Calculated properties

K₂NiVS₄ in Fddd, temperature: 300 K | r2SCAN+rVV10 | phonon frequency below which 50% of the heat is carried: 49 cm^-1 | phonon frequency below which 90% of the heat is carried: 135 cm^-1
CsTlFe₂I₈ in P3̄ | r2SCAN+U+rVV10 | density of states effective mass for electrons: 11 m₀ | effective conduction band density of states (300 K): 9.6e+20 cm^-3 | energy offset of the next same-spin conduction band: 0.00 eV | hole effective mass mh*: 3.5 m₀ | DOS effective mass m*_DOS (holes): 5.3 m₀ | valence-band effective DOS at 300 K: 3e+20 cm^-3
CsBr(110)/Cu₃NbS₄(110) | r2SCAN+rVV10 with HSE06 band edges | ΔEv (CsBr relative to Cu₃NbS₄): -1.65 eV | ΔEc (CsBr relative to Cu₃NbS₄): 1.33 eV
rock-salt aluminium nitride, -1.2% isotropic strain within the (001) plane | AM05 | volume: 8 Å3/atom [experiment: unstrained AlN (P63mc): volume 10.43 Å³/atom (diffraction)]
TaVRh2 in P4/mmm | DFT-r2SCAN | electric field gradient Vzz at Ta: -4.93 ×10²¹ V/m² | ηQ(Ta): 0.06 | Ta quadrupolar coupling constant CQ (absolute value): 378 MHz | highest Ta NQR frequency: 80.9 MHz | electric field gradient Vzz at V: 2.12 ×10²¹ V/m² | ηQ(V): 0.17
La3CuSiS7 in P63, at 300 K | DFT-r2SCAN | intragranular κ_lat along the a axis (grain size 100 nm): 1.4 W/(m·K) | κL along b in a single 100 nm grain: 1.4 W/(m·K) | phonon thermal conductivity in the c direction inside one 100 nm grain: 2.2 W/(m·K)
TiPd₂Pt in Cmcm | DFT-r2SCAN | interband imaginary permittivity ε″ at 0.5 eV: 14 | interband imaginary permittivity ε″ at 0.75 eV: 23 | interband imaginary permittivity ε″ at 1 eV: 33 | interband imaginary permittivity ε″ at 1.25 eV: 42 | interband imaginary permittivity ε″ at 1.5 eV: 48 | interband imaginary permittivity ε″ at 2 eV: 42
PdF₄(100)/SnO₂(101) stack | r2SCAN+rVV10 | shortest nearest-neighbor distance across the interface: 1.90 Å